DFT results

1. amorphous 61.1SiO2-25.7B2O3-13.2P2O5 (mol%): r2SCAN+rVV10 (remark: a learned potential made the glass; this method failed its lab check; its conductivities tend to be low) κAF at room temperature 0.685 W/(m K), thermal diffusivity at room temperature 0.418 mm²/s
2. alpha-O [C2/m]: r²SCAN magnetization M 1.00 Bohr magnetons per atom
3. CaCo2AlSi2 [Amm2]: the RPA on the volume (on r2SCAN's orbitals) RPA equilibrium volume 15.23 A^3/atom
4. SrYCuTe3 [Pnma, no. 62]: r2SCAN+rVV10 EFG tensor eigenvalue Vzz for Cu -0.78 ×10²¹ V/m², ηQ(Cu) 0.32, absolute value of eQV_zz/h at the copper nucleus 4.15 MHz, highest NQR transition frequency for Cu 2.11 MHz
5. Co4Ru5 [I4/mmm, no. 139], +2% uniaxial strain along [110]: mTASK DOS near EF (about ±0.2 eV) 1.157 states/eV per atom
6. Cu2TiF8 [C2/m, no. 12]: r2SCAN+U EFG tensor eigenvalue Vzz for Cu 24.7 ×10²¹ V/m², ηQ(Cu) 0.49, absolute value of eQV_zz/h at the copper nucleus 131 MHz, highest NQR transition frequency for Cu 68.2 MHz, EFG tensor eigenvalue Vzz for Ti 3.03 ×10²¹ V/m², ηQ(Ti) 0.27
7. Mg3Au4Al [I4/mmm]: PET-MAD-S 1.6 (machine-learned potential) ΔEf -0.54 eV atom⁻¹
8. Ni2FeV3(PO4)6 [P1]: r2SCAN+U P 3p orbital occupancy per atom 1.0, DOS-weighted average of E − E_VBM over occupied P 3p states -6.96 eV, O 2p orbital occupancy per atom 5.0, DOS-weighted average of E − E_VBM over occupied O 2p states -4.75 eV
9. ordered Cs0.5Rb1.5MgSn [Pm, no. 6]: r²SCAN cell volume per atom 44.6 A^3/atom
10. Cs2MnSnTe4 [Fddd], (001) surface, 12.7 Å film: r²SCAN E_vac − E_CBM 3.27 eV
11. LaBS3 [P21/m]: r²SCAN effective mass of electrons 1.10 m0
12. Mg6AuGa5 [Cmmm, no. 65]: r²SCAN minimum Mg–Au interatomic distance 2.84 angstrom, minimum Mg–Ga interatomic distance 2.85 angstrom
13. C12H22N2O2S2 [P-1]: r2SCAN+rVV10 convex hull distance ΔE_hull 124 meV/atom, atomization energy per atom 4.36 eV atom⁻¹, theoretical density 1.44 g/cm³
14. CaZn2Al2 [P4/nmm, no. 129]: r²SCAN ΔEf -0.29 eV atom⁻¹
15. Mo6Co7 [R-3m, no. 166], +2.4% uniaxial strain along [0001], other dimensions held: r²SCAN average distance from each atom to its closest neighbor 2.489 angstrom, shortest Co–neighbor distance in the first coordination shell 2.353 angstrom, maximum distance from Co to its first-shell neighbors 2.856 angstrom
16. BaLaAs2S6 [P2_1/c, no. 14]: r2SCAN+rVV10 EFG tensor eigenvalue Vzz for Ba 6.83 ×10²¹ V/m², ηQ(Ba) 0.46, absolute value of eQV_zz/h at the barium nucleus 39.0 MHz, highest NQR transition frequency for Ba 20.2 MHz, EFG tensor eigenvalue Vzz for La -8.85 ×10²¹ V/m², ηQ(La) 0.73
17. Cu2ZnSiSTe3 [Cm, no. 8]: r²SCAN effective mass of electrons 0.25 m0
18. Ca3NiC4 [C2/m, no. 12]: r²SCAN calculated energy gap 0.00 eV
19. Hf3Cu4Si4 [Immm, no. 71]: r²SCAN theoretical density 9.38 g/cm³, E_compound − E_competing phases 2 meV/atom, atomization energy per atom 5.38 eV atom⁻¹, density of states at the Fermi energy 0.40 per eV per atom
20. C9H27Ge4 [R-3, no. 148]: r2SCAN+rVV10 mh* (ab plane) 28 m0, mh* along c 16 m0
21. Pt2PdSn [P4/mmm], (001) surface, ending in half a plane of PdSn over 2 Pt: r²SCAN surface energy γ 1.60 J/m²
22. Ca2RhBi2 [C2/m, no. 12]: r2SCAN+rVV10 Re(ε) at 633 nm 4.3, imaginary relative permittivity (2nk) at 633 nm 11
23. orthorhombic LaScO3, Cd substituting for Sc (Cd_Sc), 1 in 8: HSE (remark: doubtful: the cell isn't fully relaxed) calculated widest band gap in the vicinity of the Fermi level 4.542 eV, calculated energy gap between occupied and unoccupied states 0.459 eV, total spin magnetic moment of the cell 1 Bohr magnetons, max. atomic spin moment ms 0.234 Bohr magnetons [experiment: undoped LaScO3 (Pnma): band gap 6.0 eV (onset of optical conductivity)]
24. La6PtSe3S2 [C2/m, no. 12]: r2SCAN+rVV10 plasma energy 2.37 eV, rms band velocity at the Fermi level 3.44 ×10⁵ m/s, ρ0 × λ 32.3 ×10⁻¹⁶ Ω m², minimum unscreened plasma frequency 1.56 eV, highest plasma frequency ωp in any direction 2.90 eV, ρλ along the most favorable axis 22.9 ×10⁻¹⁶ Ω m²
25. Ni3B [P2_1/m, no. 11]: r²SCAN second-order elastic constant C46 8.1 GPa
26. NaAcRuH6 [P3m1, no. 156]: r2SCAN shifted to the HSE06 gap ordinary refractive index at 589 nm 2.38, index of refraction for c-polarized light (589 nm) 2.27
27. Li2TlPuO6 [R3, no. 146]: r²SCAN cell volume per atom 12.0 A^3/atom
28. AgAuCuZn [Pmmm]: SevenNet-l3i5 (machine-learned potential) Voigt–Reuss–Hill shear modulus 19.33 GPa, E_VRH 54.90 GPa, Hill-averaged Poisson ratio 0.420, longitudinal wave speed cL in a polycrystal 3.483 km/s, transverse sound velocity vt of the polycrystalline aggregate 1.293 km/s, elastic Debye temperature θD 175.0 K
29. Ag2CdSiTe4 [I-42m, no. 121], Te-on-Si antisite (Te_Si): r2SCAN+rVV10 with HSE06 band edges transition level ε(0/+) measured from the VBM 0.15 eV, transition level ε(0/+) measured down from the CBM 0.96 eV, transition level ε(-/0) measured from the VBM 1.00 eV, transition level ε(-/0) measured down from the CBM 0.11 eV
30. Tl2AlGe4BO12 [I-4]: r²SCAN magnetization M 0.00 Bohr magnetons per atom
31. VPt2.25Al0.75 [I4/mmm, no. 139], randomly mixed alloy: r²SCAN alloy mixing energy E_mix -190.4 meV/atom, alloy interaction parameter -1.354 eV per shared site, net magnetic spin moment μ_spin 0.00 Bohr magnetons per atom, theoretical density 14.35 g/cm³, departure of the cell volume from Vegard's law (positive if larger) 0.6 %
32. LuBi2O4Cl [P4/mmm, no. 123]: r²SCAN Raman shift of the strongest line 559 cm⁻¹, percentage of the total Raman spectral area in the strongest line 36, Raman efficiency dS/dΩ of the most intense line 330 ×10⁻⁹ per cm per sr, sum of the scattering efficiencies of all Raman lines 900 ×10⁻⁹ per cm per sr, mean optical dielectric constant 5.10